crystal & symmetry & case & theory & remark & result & experiment \\
\hline
orthorhombic PaScNaSe$_{4}$ & Imma & - & r2SCAN+rVV10 & - & average volume per atom 28.4 Å3/atom & - \\
trigonal ordered Ga$_{0.25}$Al$_{0.75}$As$_{0.25}$Sb$_{0.75}$ & P3m1 & neutral Sb-on-As antisite, 32-atom host supercell, chemical potentials taken from the elemental phases & PET-OMat-S (machine-learned potential) & - & formation energy 0.27 eV & - \\
monoclinic PdNi$_{3}$TiZrHfAs$_{4}$ & Pm & conduction electrons & r2SCAN with spin–orbit coupling & The undoped crystal's own electrons and holes change the coefficient by 10 μV/K or more up to 10²¹ per cm³ at 300 K, up to 10²¹ at 600 K and up to 10²¹ at 900 K, and the second set's often at heavier doping and lower temperature too. Those values hang on the overlap, and on giving electrons and holes the same relaxation time. r2SCAN can close a real gap. HSE06 gives these bands no gap & Seebeck coefficient α for a doping density of 1e+18/cm³ at 600 K -11 μV/K; Seebeck coefficient α for a doping density of 1e+19/cm³ at 600 K -12 μV/K; Seebeck coefficient α for a doping density of 1e+20/cm³ at 600 K -20 μV/K; Seebeck coefficient α for a doping density of 1e+21/cm³ at 600 K -73 μV/K & - \\
tetragonal LuAgRb$_{2}$F$_{6}$ & I4/m & - & r2SCAN & - & V$_{zz}$(Lu) 1.04 ×10²¹ V/m²; asymmetry parameter of the electric field gradient at Lu 0.00; abs(C$_{Q}$) for Lu 87.7 MHz; highest ν$_{NQR}$(Lu) 18.8 MHz & - \\
trigonal Cu$_{4}$Ni$_{7}$Co & P$\bar{3}$m1 & - & r2SCAN & - & worst-axis ρ$_{0λ}$ 12.2 ×10⁻¹⁶ Ω m²; charge-current spin polarization P$_{j}$ 44 % & - \\
orthorhombic Sr$_{3}$SiO & Imma & - & r2SCANh & - & theoretical energy gap 0.75 eV & Sr3SiO (Pnma): optical gap 0.84 eV (from a Tauc plot for a direct gap, at room temperature, by diffuse reflectance, on a pressed powder) \\
hexagonal Ir$_{3}$Zr$_{7}$ & P6$_{3}$mc & - & r2SCAN & metallic, and in good metals electrons carry most of the heat & Pugh's ratio B/G 3.35; P-wave velocity V$_{P}$ 4.26 km s⁻¹; transverse wave speed c$_{T}$ 1.97 km s⁻¹; v$_{m}$ 2.22 km s⁻¹; characteristic Debye temperature Θ 238 K; minimum lattice thermal conductivity κ$_{min}$ 0.60 W/(m·K) & - \\
tetragonal Rh$_{2}$YCa & P4/mmm & - & r2SCAN & - & E$_{form}$ -0.60 eV atom⁻¹ & - \\
hexagonal Co$_{2}$AsTe$_{2}$ & P6$_{3}$/mmc & freestanding sheet, 4L & HSE03 & - & density of states within about 0.2 eV of the Fermi energy 0.210 states/eV per atom & - \\
monoclinic Cr$_{2}$Ag$_{2}$AsS$_{6}$ & C2/m & - & r2SCAN & - & Ag 4d electron count per atom (filled states) 9.8; occupied Ag 4d band center relative to the valence band maximum -3.78 eV; Cr 3d electron count per atom (filled states) 4.7; occupied Cr 3d band center relative to the valence band maximum -2.40 eV; As 4s electron count per atom (filled states) 1.8; occupied As 4s band center relative to the valence band maximum -10.77 eV & - \\
orthorhombic Pt$_{5}$IrSc$_{6}$ & Cmmm & - & r2SCAN & - & first-neighbor distance r(Sc–Pt) 2.80 Å; first-neighbor distance r(Sc–Ir) 2.81 Å & - \\
monoclinic diarsenic tritelluride & P2$_{1}$/c & - & r2SCAN+rVV10 & - & density 5.73 g/cm^3; signed distance to the hull of all other phases (positive above) 23 meV atom⁻¹; cohesive energy (E$_{coh}$) 2.71 eV atom⁻¹ & density 6.1 g/cm³; As2Te3 (C2/m): cohesive energy 2.64 eV per atom (heats of formation) \\
cubic InTi$_{6}$Sb & Pm$\bar{3}$ & - & r2SCAN & - & plasma frequency ω$_{p}$ 2.76 eV; square root of the mean-square Fermi velocity 2.85 ×10⁵ m/s; bulk resistivity × electron mean free path 19.4 ×10⁻¹⁶ Ω m²; charge-current spin polarization P$_{j}$ 18 % & - \\
rhombohedral ordered CdS$_{0.75}$Se$_{0.125}$Te$_{0.125}$ & R3m & -1% strain applied along the [0001] axis & HSE06 & - & theoretical minimum direct band gap 0.598 eV; elastic strain energy 0.576 meV atom⁻¹; axial stress under uniaxial loading (tensile positive) -0.678 GPa & - \\
monoclinic RhMnCa$_{2}$O$_{6}$ & P2$_{1}$/m & - & r2SCAN+U & - & average QTAIM atomic volume of Ca 10.9 Å3; average QTAIM atomic volume of Mn 6.8 Å3; average QTAIM atomic volume of Rh 10.6 Å3; average QTAIM atomic volume of O 11.6 Å3 & - \\
CaNi4Ag & F-43m & - & r2SCAN & - & g(E$_{F}$) 0.73 per eV per atom & - \\
orthorhombic RhV & Cmmm & - & r2SCAN & - & V$_{zz}$(Rh) 2.97 ×10²¹ V/m²; asymmetry parameter of the electric field gradient at Rh 0.14 & - \\
tetragonal trilithium vanadate & I$\bar{4}$2m & - & HSE06 & - & E$_{form}$ -2.44 eV atom⁻¹ & - \\
orthorhombic CdRbCs$_{2}$F$_{5}$ & Immm & - & r2SCAN shifted to the HSE06 gap & - & photon energy at which the direct absorption coefficient reaches 1 μm⁻¹ 7.15 eV; theoretical absorption onset relative to the band gap 0.98 eV; photon energy at which the direct absorption coefficient reaches 10 μm⁻¹ 7.76 eV; α at 589 nm (direct transitions only) 0.00 per μm; η$_{max}$ of an ideal 0.5 μm thick solar cell (direct transitions only) 0.0 % & - \\
orthorhombic InAl$_{4}$As$_{3}$Bi$_{2}$ & Imm2 & - & HSE06 & doubtful: it includes the strain energy of another functional's geometry & E$_{form}$ -0.30 eV atom⁻¹ & - \\
tetragonal MnBaAsF & P4/nmm & (101) face, outermost layer As, subsurface MnF, from the bulk band edges & HSE06 & - & VBM depth below vacuum 4.69 eV & - \\
alumina–Al$_{3}$Mo interface & - & - & r2SCAN with HSE06 band edges & a learned potential made the glass; doubtful & Schottky barrier to the valence band 4.431 eV & - \\
monoclinic GaCuOSe & P2$_{1}$/c & - & r2SCAN & - & bulk modulus K 42 GPa & - \\
Ca2YSbO6 & Pc & - & r2SCAN & - & rms displacement of Sb along the a axis at 298 K 0.056 Å; r.m.s. amplitude of vibration of antimony parallel to the b axis at 298 K 0.054 Å; r.m.s. amplitude of thermal vibration of Sb along the c-axis at T = 298 K 0.059 Å; rms displacement of O along the a axis at 298 K 0.092 Å; r.m.s. amplitude of vibration of oxygen parallel to the b axis at 298 K 0.088 Å; r.m.s. amplitude of thermal vibration of O along the c-axis at T = 298 K 0.103 Å & - \\
tetragonal Ti$_{2}$CN & P4/nmm & (001) face & r2SCAN & - & work function Φ 2.93 eV & - \\
Heusler GaMnRu$_{2}$ & - & - & r2SCAN with spin–orbit coupling & - & Ru orbital moment for magnetization along [1 $\bar{1}$ 0] 0.006 μ_B; Mn orbital moment for magnetization along [1 $\bar{1}$ 0] 0.027 μ_B & - \\
C5H7ClN2O3S & P21/c & - & r2SCAN+rVV10 & - & energy above the hull (EAH) 218 meV atom⁻¹; cohesive energy (E$_{coh}$) 4.52 eV atom⁻¹; density 1.72 g/cm^3 & - \\
cubic RhIn$_{7}$GeO$_{8}$ & F$\bar{4}$3m & holes & r2SCAN with spin–orbit coupling & The undoped crystal's own electrons and holes change the coefficient by 10 μV/K or more up to 10¹⁹ per cm³ at 900 K, and the second set's often at heavier doping and lower temperature too. Those values hang on the gap, and on giving electrons and holes the same relaxation time. r2SCAN usually makes a gap too narrow. HSE06 gives these bands a gap of 1.66 eV; The holes are so heavy that they may hop rather than move in bands, which the calculation assumes & (S²σ/τ)_max at T = 300 K 31 ×10¹⁰ W/(m K² s); (S²σ/τ)_max at T = 600 K 36 ×10¹⁰ W/(m K² s); (S²σ/τ)_max at T = 900 K 36 ×10¹⁰ W/(m K² s) & - \\
AmNaGeO4 & Pnma, No. 62 & - & r2SCAN & - & energy above the hull (EAH) 0.0 meV atom⁻¹; cohesive energy (E$_{coh}$) 5.08 eV atom⁻¹; density 6.50 g/cm^3; formation energy per atom including spin-orbit coupling -2.448 eV atom⁻¹ & - \\
hexagonal AlV$_{2}$N & P6$_{3}$/mmc & - & r2SCAN & - & V$_{zz}$(V) -0.56 ×10²¹ V/m²; asymmetry parameter of the electric field gradient at V 0.59; abs(C$_{Q}$) for V 0.709 MHz; highest ν$_{NQR}$(V) 0.146 MHz; V$_{zz}$(Al) -3.65 ×10²¹ V/m²; asymmetry parameter of the electric field gradient at Al 0.08 & - \\
monoclinic BiAu$_{2}$BaSb & P2$_{1}$/m & - & r2SCAN+rVV10 & - & worst-axis ρ$_{0λ}$ 55.0 ×10⁻¹⁶ Ω m² & - \\
rhombohedral magnesium germanium nitride & R$\bar{3}$m & - & PBEsol & - & bulk modulus K 198 GPa & - \\